Computed values

With DFT (PBEsol), we obtain for InGa2AlAs4 (space group No. 82) a mean atomic volume of 24 Å³ per atom.

Calculations on SbF5 (space group C2/c) with r2SCAN+rVV10 yield a mean atomic volume of 13 Å³ per atom.

With DFT (PBEsol), we obtain for IrCr2SbO8 (space group Cmmm) (+1.5% uniaxial strain along [001]) a mean atomic volume of 10 Å³ per atom.

With r2SCAN meta-GGA, we obtain for Sr2Ge (space group Fm-3m) a mean atomic volume of 37 Å³ per atom. Experiment gives Sr2Ge (Pnma) a volume of 33.67 Å³/atom (diffraction).

Calculations on Tm2In3 (space group Fdd2) with r2SCAN meta-GGA yield a mean atomic volume of 25 Å³ per atom.

With r2SCAN+U, we obtain for CaFeTeO6 (space group No. 163) a mean atomic volume of 13 Å³ per atom.

With TPSS, we obtain for RbNaMg2Bi2 (space group P4mm) a mean atomic volume of 35 Å³ per atom.

Calculations on Ta4Fe4Si7 (space group I4/mmm) with r2SCAN meta-GGA yield a mean atomic volume of 13 Å³ per atom.

With r2SCAN meta-GGA, we obtain for TiNbCrMn (space group No. 216) a mean atomic volume of 14 Å³ per atom.

With DFT (PBEsol), we obtain for LaBi2 (space group No. 64) a mean atomic volume of 32 Å³ per atom.

Calculations on Fe5Ga3 (space group No. 65) with r2SCAN meta-GGA yield a mean atomic volume of 13 Å³ per atom.

With r2SCAN+rVV10, we obtain for Ni2GeTe5 (space group No. 166) a mean atomic volume of 24 Å³ per atom.

With r2SCAN meta-GGA, we obtain for NiZnTe (space group No. 216) a mean atomic volume of 18 Å³ per atom.

With r2SCAN+D3(BJ)-ATM, we obtain for In4SiGe3O14 (space group R-3m) a mean atomic volume of 10 Å³ per atom.

Calculations on MgPbSe2 (space group No. 123) with DFT (PBEsol) yield a mean atomic volume of 25 Å³ per atom.

Calculations on Th2OsI2 (space group No. 166) with r2SCAN+rVV10 yield a mean atomic volume of 33 Å³ per atom.

With r2SCAN+U, we obtain for NaPbVO5 (space group No. 15) a mean atomic volume of 14 Å³ per atom.

With r2SCAN meta-GGA, we obtain for Fe5Co6Al (space group No. 71) a mean atomic volume of 11 Å³ per atom.

Calculations on RbCo2SnCl8 (space group R-3) with r2SCAN+U+rVV10 yield a mean atomic volume of 26 Å³ per atom.

With r2SCAN meta-GGA, we obtain for ScNb (space group P21/m) a mean atomic volume of 21 Å³ per atom.

Calculations on Sr3In2O5Se (space group No. 123) with r2SCAN meta-GGA yield a mean atomic volume of 18 Å³ per atom.

Calculations on NiRh4Al5 (space group No. 123) with r2SCAN meta-GGA yield a mean atomic volume of 13 Å³ per atom.

With r2SCAN meta-GGA, we obtain for Cu5TeS4 (space group No. 7) a mean atomic volume of 18 Å³ per atom.

With r2SCAN meta-GGA, we obtain for HfW2NbSi4 (space group No. 25) a mean atomic volume of 16 Å³ per atom.

With r2SCAN+rVV10, we obtain for MnPd3Te8 (space group C2/m) a mean atomic volume of 25 Å³ per atom.

With r2SCAN+rVV10, we obtain for TlSbP2S6 (space group No. 4) a mean atomic volume of 24 Å³ per atom.

Calculations on Ag5Cl7 (space group P-1) with r2SCAN+rVV10 yield a mean atomic volume of 22 Å³ per atom.

Calculations on LaAuGa6 (space group No. 123) ((001) in-plane biaxial strain of -3%) with PET-OMAD-S (machine-learned potential) yield a mean atomic volume of 19 Å³ per atom.

Calculations on Mg3HfZr5N3 (space group No. 8) with DFT (PBEsol) yield a mean atomic volume of 17 Å³ per atom.

With r2SCAN meta-GGA, we obtain for GeSi4 (space group I41/a) a mean atomic volume of 21 Å³ per atom.

Calculations on Au2Cu (space group No. 139) with DFT (PBEsol) yield a mean atomic volume of 15 Å³ per atom.

With rVV10, we obtain for Sn2VS3Se3 (space group P3m1) (at 1 GPa) a mean atomic volume of 23 Å³ per atom.